With r2SCAN, we obtain for Cr1 N6 Th2 Ti1 [R3] a static relative permittivity of 74.1.

With PBEsol, we obtain for Mg5 O7 Zn2 [C2/m] (+1.5% uniaxial strain along [010]) a static relative permittivity of 14.3.

With r2SCAN, we obtain for LiNbMoO6 [R3] a static relative permittivity of 28.9.

Calculations on cubic zinc telluride (-0.8% biaxial strain in the (001) plane) with PBEsol (remark: doubtful) yield a static relative permittivity of 11.4. Experimentally, unstrained ZnTe (cubic, F-43m) has a static permittivity of 10.4 (300 K).

With PBE, we obtain for Ge2 La1 O8 Ta1 [I-4m2] (on the lattice of LaSi2TaO8) a static relative permittivity of 15.3.

Calculations on LaGaO3 (lanthanum gallium oxide) [Imma] with r2SCAN yield a static relative permittivity of 28.0. Experiment gives LaGaO3 (perovskite, Pnma) a static permittivity of 25 (298 K).

Calculations on MgZn5S3Te3 [P31m] with r2SCAN (remark: doubtful) yield a static relative permittivity of 9.9.

With r2SCAN+rVV10, we obtain for Cd2Os(CN)6 (cadmium hexacyanoosmate(II)) [P-31m] a static relative permittivity of 7.1.

Calculations on Hg1 Mg2 S3 [P3m1] with PBEsol (remark: doubtful) yield a static relative permittivity of 10.1.

With r2SCAN, we obtain for As2 Be1 Li2 Zn1 [P-4m2] a static relative permittivity of 19.7.

With PBEsol, we obtain for Al3 As1 In2 P4 [R3m] (on the lattice of Ga2Al3P4As) a static relative permittivity of 11.2.

Calculations on In1 N3 Sc1 Y1 [I4mm] with PBE (remark: doubtful) yield a static relative permittivity of 121.8.

Calculations on Na4CaSb2 [R-3m] with r2SCAN+rVV10 yield a static relative permittivity of 15.5.

With PBEsol, we obtain for Cu4ICl3 [P-43m] (remark: doubtful) a static relative permittivity of 8.5.

Calculations on matlockite-type BaFI [P4/nmm] (+1.6% uniaxial strain along [100]) with PBEsol yield a static relative permittivity of 10.1. In experiments on unstrained BaFI (P4/nmm), the static permittivity is 8.8.

Calculations on SnO2 (tin(IV) oxide) [C2/m] with LDA yield a static relative permittivity of 10.2. In experiments on SnO2 (P42/mnm), the static permittivity is 9 (ceramic).